DFT results

| compound | space group | case | theory | remark | result | expt. |
|---|---|---|---|---|---|---|
| monoclinic RuAsTe | P21 | - | HSE06 | - | theoretical lowest direct band-gap energy E_dir 1.628 eV; mh* (harmonic average over directions) 0.774 m_e | - |
| trigonal Cd5ZnS5Se | P3m1 | - | GW (G₀W₀@r²SCAN) | - | theoretical lowest direct band-gap energy E_dir 2.244 eV | - |
| CuAgGa2Se2Te2 | P1 | - | HSE06 | - | theoretical lowest direct band-gap energy E_dir 1.218 eV | - |
| hexagonal WO3 | P6/mmm | +3.38% shear strain between [1-100] and [0001] | HSE06 | - | theoretical lowest direct band-gap energy E_dir 2.501 eV; E_strain 3.572 meV atom⁻¹; shearing stress 2.270 GPa | unstrained WO3 (P21/c): smallest direct gap = 3.5 eV (direct optical gap, photoelectrochemical) |
| rhombohedral CdHfF6 | R-3 | 6 GPa | PBEsol | - | theoretical lowest direct band-gap energy E_dir 5.870 eV | - |
| monoclinic Sb2STe2 | P2/m | uniaxial strain ∥ [010]: -1% | B3PW91 | - | theoretical lowest direct band-gap energy E_dir 1.069 eV; median optical transition energy 2.626 eV | - |
| tetragonal MgAg2GeS4 | P-42m | - | DD-r²SCANH | - | theoretical lowest direct band-gap energy E_dir 1.960 eV | - |
| β-indium monoselenide | - | uniaxial strain ∥ [1-100]: +2% | HSE06+D3 | - | theoretical lowest direct band-gap energy E_dir 1.113 eV; E_strain 2.166 meV atom⁻¹; uniaxial stress σ (positive in tension) 1.169 GPa | InSe (P63/mmc): band gap = 1.34 eV (as the energy of the lowest free exciton, at 17 K, by optical absorption, on a single crystal) |
| tetragonal Pb2HfO4 | P42/mbc | using the Sn2HfO4 cell parameters | HSE06 | - | theoretical lowest direct band-gap energy E_dir 3.178 eV | - |
| monoclinic Hf2Se3(010) | P21/m | 11.0 Å slab | HSE06 | - | theoretical lowest direct band-gap energy E_dir 0.281 eV | - |
| monoclinic RbKCuAs | P21/m | - | HSE06 | - | theoretical lowest direct band-gap energy E_dir 1.802 eV | - |
| chalcopyrite cadmium germanium arsenide | I-42d | - | r²SCAN+rVV10 | doubtful: the gap is so narrow that the bands may be crossed or inverted | theoretical lowest direct band-gap energy E_dir 0.094 eV | band gap = 0.53 eV |
| tetragonal CuGa3Sb2Te2 | P-4m2 | - | HSE06 | - | theoretical lowest direct band-gap energy E_dir 0.601 eV; mh* (harmonic average over directions) 0.121 m_e | - |
| SrSeS | Cmcm | on the lattice of BaSeS | r²SCAN+D3(BJ) | - | theoretical lowest direct band-gap energy E_dir 1.345 eV | - |
| orthorhombic In6As5Sb | Pmm2 | - | B3PW91 | doubtful | theoretical lowest direct band-gap energy E_dir 0.554 eV | - |
| tetragonal MgHgZn2Te4 | P-4m2 | - | r2SCAN | - | theoretical lowest direct band-gap energy E_dir 1.210 eV | - |
| trigonal yttrium(III) selenide | P-3m1 | - | GW (G₀W₀@PBEsol) | - | theoretical lowest direct band-gap energy E_dir 2.519 eV; median optical transition energy 5.426 eV | - |
| orthorhombic tin dioxide(100) | Pnma | 9.2 Å slab | HSE06 | - | theoretical lowest direct band-gap energy E_dir 2.288 eV | bulk SnO2 (P42/mnm): band gap = 3.5 eV (approximate) |
| orthorhombic CuInSSe | I212121 | uniaxial strain ∥ [001]: -2.25% | r2SCAN | - | theoretical lowest direct band-gap energy E_dir 0.172 eV | unstrained CuInSSe (alloy, I-42d): band gap = 1.2 eV |
| trigonal K4SeSO6 | P3m1 | - | r2SCAN | - | theoretical lowest direct band-gap energy E_dir 4.866 eV | - |
| tetragonal Cs2MgPbSe4 | I-42m | using the Cs2MgPbTe4 cell parameters | DD-r²SCANH | - | theoretical lowest direct band-gap energy E_dir 2.623 eV | - |
| monoclinic InGa2P2Sb | Cm | - | r2SCAN | - | theoretical lowest direct band-gap energy E_dir 0.808 eV | - |
| monoclinic SnPbZn2SeTe3 | Pm | using the SnPbCd2SeTe3 cell parameters | BEEF-vdW | - | theoretical lowest direct band-gap energy E_dir 0.380 eV | - |
| cubic xenon | Im-3m | 1 GPa | QSGW | - | theoretical lowest direct band-gap energy E_dir 9.938 eV; median optical transition energy 13.54 eV | Xe (solid, Fm-3m) at ambient pressure: band gap = 9.3 eV (55 K) |
| tetragonal silicon disulfide | I-42d | (001)-plane biaxial strain: -0.8% | PBEsol | - | theoretical lowest direct band-gap energy E_dir 2.959 eV | - |
| monoclinic Pb4P2IBr | P2/m | using the Ba4P2IBr cell parameters | LC-ωPBE | - | theoretical lowest direct band-gap energy E_dir 4.105 eV | - |
| triclinic Cd2Zn4Se4STe | P1 | - | r²SCAN+D3(BJ)-ATM | - | theoretical lowest direct band-gap energy E_dir 1.627 eV | - |
| SnSi4 | C2/m | - | GLLB-SC | - | theoretical lowest direct band-gap energy E_dir 0.716 eV | - |
| rhombohedral InAl4P4As | R3m | ε = +2% along [1-100], all other strain components zero | HSE06 | - | theoretical lowest direct band-gap energy E_dir 2.635 eV | - |
| monoclinic C29H23OP | Cc | - | DD-r²SCANH | - | theoretical lowest direct band-gap energy E_dir 5.971 eV | - |
| tetragonal LiLuCl4 | I41/a | under biaxial strain of +2.4% in the (100) plane, other dimensions fixed | PBEsol | - | theoretical lowest direct band-gap energy E_dir 4.694 eV | - |
| trigonal HfSn4S7Se3 | P3m1 | - | rev-vdW-DF2 | - | theoretical lowest direct band-gap energy E_dir 1.142 eV | - |